Calculated properties

Fe3NbV2(PO4)6 (R3)
functional: r2SCAN+U
bulk over shear modulus: 2.21
longitudinal sound speed: 7.95 km/s
transverse sound speed: 4.22 km/s
mean sound speed: 4.72 km/s
Debye temperature: 608 K
minimum lattice thermal conductivity: 1.7 W/(m K)

LiO3 (Imm2)
functional: r2SCAN meta-GGA
bulk over shear modulus: 1.68
longitudinal sound speed: 5.83 km/s
transverse sound speed: 3.36 km/s
mean sound speed: 3.73 km/s
Debye temperature: 520 K
minimum lattice thermal conductivity: 1.5 W/(m K)

YbB4 (P4/mbm)
functional: r2SCAN meta-GGA
remark: metallic, and in good metals electrons carry most of the heat
bulk over shear modulus: 1.20
longitudinal sound speed: 6.95 km/s
transverse sound speed: 4.37 km/s
mean sound speed: 4.81 km/s
Debye temperature: 663 K
minimum lattice thermal conductivity: 1.9 W/(m K)

Co5CuGa4 (P4/mmm)
functional: r2SCAN meta-GGA
remark: metallic, and in good metals electrons carry most of the heat
bulk over shear modulus: 2.19
longitudinal sound speed: 5.57 km/s
transverse sound speed: 2.97 km/s
mean sound speed: 3.31 km/s
Debye temperature: 434 K
minimum lattice thermal conductivity: 1.2 W/(m K)

Y3Mg2C (Cmmm)
functional: r2SCAN meta-GGA
remark: metallic, and in good metals electrons carry most of the heat
bulk over shear modulus: 1.62
longitudinal sound speed: 4.93 km/s
transverse sound speed: 2.87 km/s
mean sound speed: 3.19 km/s
Debye temperature: 325 K
minimum lattice thermal conductivity: 0.70 W/(m K)

Ho3Pt4 (R-3)
functional: r2SCAN meta-GGA
remark: metallic, and in good metals electrons carry most of the heat
bulk over shear modulus: 3.80
longitudinal sound speed: 3.39 km/s
transverse sound speed: 1.50 km/s
mean sound speed: 1.69 km/s
Debye temperature: 185 K
minimum lattice thermal conductivity: 0.48 W/(m K)

La6GeP2S3 (C2/m)
functional: r2SCAN+rVV10
remark: metallic, and in good metals electrons carry most of the heat
bulk over shear modulus: 1.71
longitudinal sound speed: 5.03 km/s
transverse sound speed: 2.88 km/s
mean sound speed: 3.20 km/s
Debye temperature: 317 K
minimum lattice thermal conductivity: 0.67 W/(m K)

filled skutterudite LaFe4P12
functional: r2SCAN meta-GGA
remark: metallic, and in good metals electrons carry most of the heat
bulk over shear modulus: 1.26
longitudinal sound speed: 8.11 km/s
transverse sound speed: 5.04 km/s
mean sound speed: 5.55 km/s
Debye temperature: 686 K
minimum lattice thermal conductivity: 1.7 W/(m K)
measured: Debye temperature = 670 K (polycrystal, calorimetric, relaxation calorimetry)